Computed values

TiVO4 (C2221) / HSE / V/N: 11.1 Å^3/atom
MgPd₉Al₂ (P4/mmm) / r²SCAN / V/N: 14.7 Å^3/atom
Wadsley–Roth Nb₁₂WO₃₃ / HSE / V/N: 13.7 Å^3/atom
Zr₃NiO (Cmcm), -0.5% uniaxial strain parallel to [100] / PET-MAD-S 1.6 (machine-learned potential) / V/N: 16.1 Å^3/atom
InAl₂SeS₂ (C2/m) / PET-OMat-S+D3(BJ) (machine-learned potential) / V/N: 24.3 Å^3/atom
Ti₆FeRh (I4/mmm) / r²SCAN / V/N: 15.6 Å^3/atom
Y₃C₄I₂ (C2/m) / r2SCAN+D4 / V/N: 21.1 Å^3/atom
half-Heusler HfPdSn / PET-MAD-S 1.6 (machine-learned potential) / V/N: 21.0 Å^3/atom; vs measured: volume = 20.83 Å³/atom (diffraction)
Cs2Pb2AsP (R3m), 2 + 2 superlattice / LAK / V/N: 39.2 Å^3/atom
NbCrAlC (P6₃mc) / r²SCAN / V/N: 13.3 Å^3/atom
FeTaNbO6 (Cm), spins parallel / r²SCAN / V/N: 12.4 Å^3/atom
ScSb (P6₃/mmc), 2 GPa / r²SCAN / V/N: 25.3 Å^3/atom; vs measured: ScSb (Fm-3m) at ambient pressure: volume = 25.14 Å³/atom (diffraction)
Ca2(SO3)2·H2O (Pbcn) / r²SCAN / V/N: 13.0 Å^3/atom; vs measured: volume = 13.05 Å³/atom (diffraction)
rock-salt SnTe (Fm-3m) / rVV10 / V/N: 33.7 Å^3/atom; vs measured: volume = 31.11 Å³/atom (diffraction)
Hg₃ZnSeTe₃ (Pmm2), biaxially strained by +2.4% in the (001) plane / r²SCAN / V/N: 32.6 Å^3/atom
SeS₂ (C2) / HSE06+D3(BJ) / V/N: 24.5 Å^3/atom